First-principles data

Formula; Symmetry; Case; Functional; Sommerfeld coefficient γ [mJ/(mol K²)]; experiment
monoclinic VP4 (vanadium phosphide); C2/c, #15; biaxial ε∥ = -0.8%, (100) plane; PBEsol+DMFT; 8.310; -
monoclinic TiCo5 intermetallic; Cm, #8; -; PBEsol+DMFT; 53.718; -
orthorhombic Ca2IrRhAl intermetallic; Imm2, #44; -; PBEsol+DMFT; 4.920; -
orthorhombic TaNb2WTe8 (tantalum niobium tungsten telluride); Imm2, #44; -; PBEsol+DMFT; 21.28; -
trigonal Sn3MoSe2Te6; P3m1, #156; -; PBEsol+DMFT; 13.97; -
rhombohedral Ti2AlC (titanium aluminum carbide); R-3m, #166; -; PBEsol+DMFT; 3.444; Ti2AlC (MAX phase, P63/mmc): Sommerfeld coefficient 4.6 mJ/(mol K²) (low-temperature heat capacity)
cubic WPd12 intermetallic; Im-3, #204; (001) slab, 3.7 Å thick film; PBEsol+DMFT; 8.75; -
Nb2Se5; C2/c; -; PBEsol+DMFT; 3.927; -
orthorhombic HfV2C2 (hafnium vanadium carbide); Immm, #71; at the lattice parameters of TiV2C2; PBEsol+DMFT; 4.450; -
orthorhombic NiSi (nickel silicide); Immm, #71; -; PBEsol+DMFT; 3.200; NiSi (Pnma): Sommerfeld coefficient 1.73 mJ/(mol K²)
Co3Pt2Cu2; C2/m; -; PBEsol+DMFT; 128.87; -
tetragonal CaRu2P2 (calcium ruthenium phosphide); I4/mmm, #139; at the lattice parameters of CaCo2P2; PBEsol+DMFT; 3.810; -
CsCl-type RhZn; -; -; PBEsol+DMFT; 2.514; -
FePtSe4; P21/c; -; PBEsol+DMFT; 13.944; -
RuCo3Pt2Ni2; P-4m2; at 4 GPa; PBEsol+DMFT; 129.12; -
orthorhombic Mg2NiN2 (magnesium nickel nitride); Fmmm, #69; -; PBEsol+DMFT; 13.425; -
hexagonal LaCo2 intermetallic; P6/mmm, #191; (11-20) slab, 3.9 Å thick film; PBEsol+DMFT; 44.16; -
cubic TiNiCuAl intermetallic; F-43m, #216; under 8 GPa pressure; PBEsol+DMFT; 5.136; -
monoclinic HfMoSn2Se8 (hafnium molybdenum tin selenide); C2/m, #12; biaxial ε∥ = -2.25%, (010) plane; PBEsol+DMFT; 37.62; -
tetragonal Zr2MoSi2 (zirconium molybdenum silicide); P4/mbm, #127; -; PBEsol+DMFT; 3.880; -
monoclinic Mn2Fe intermetallic; C2/c, #15; -; PBEsol+DMFT; 10.728; -
orthorhombic Ru3Pd3Al5Sn intermetallic; Cmm2, #35; +1% biaxial strain in (001), no Poisson relaxation; PBEsol+DMFT; 6.22; -
Ru4Co; R-3m; -; PBEsol+DMFT; 20.625; -
cubic Ni8N (nickel nitride); Fm-3m, #225; -; PBEsol+DMFT; 83.430; -